Calculated properties

[DFT (PBEsol)] ε-TiH₂, +1.12% shear deformation between [001] and [110]: lowest optical-branch frequency at the BZ center (negative for an imaginary mode) = 1141 cm^-1, dimensionless electron–phonon coupling λ_el-ph = 0.251, electron mean free path at 300 K = 7.312 nm
[DFT (PBE)] antifluorite Li₂O: polycrystalline longitudinal elastic wave velocity v_l = 9.287 km s⁻¹, transverse wave speed c_T in a polycrystalline solid = 5.850 km s⁻¹, θ_D^el = 948.6 K
[DFT (PBEsol)] alpha-Sn, pressurized to 4 GPa: calculated bandgap = 0.00 eV [experiment: Sn (α, Fd-3m) at ambient pressure: band gap = 0.0 eV (300 K)]
[r2SCAN+rVV10] orthorhombic CsAgBr₂ [Cmcm, No. 63]: average volume per atom = 33.0 Å3/atom [experiment: volume = 33.86 Å³/atom (diffraction)]
[DFT (PBEsol)] AlN [Fm-3m]: static dielectric constant ε_0 = 18.1 [experiment: AlN (hexagonal, P63mc): static permittivity = 8.5]
[DFT (PBEsol)] orthorhombic CsAgO₂ [Cmcm, No. 63]: calculated density = 4.80 g/cm3
[DFT (PBE)] tetragonal Cs₂CoSiO₄ [I4̄, No. 82]: calculated minimum direct band gap = 1.09 eV
[HSE06 hybrid DFT] BePO3F [P21]: calculated minimum direct band gap = 8.56 eV
[DFT (PBEsol)] hcp Ru [P63/mmc], at 6 GPa: average volume per atom = 13.1 Å3/atom [experiment: Ru (P63/mmc) at ambient pressure: volume = 13.55 Å³/atom (diffraction)]
[r2SCAN meta-GGA] triclinic Lu₂Zr₃O₉ [P1, No. 1]: ΔE_f = -3.77 eV atom⁻¹
[r2SCAN meta-GGA] monoclinic PdP₄S₅ [Cm, No. 8]: clamped-ion dielectric permittivity ε(∞) = 6.94
[r2SCAN meta-GGA] GdAlSi [P-6m2]: ΔE_f = -0.65 eV atom⁻¹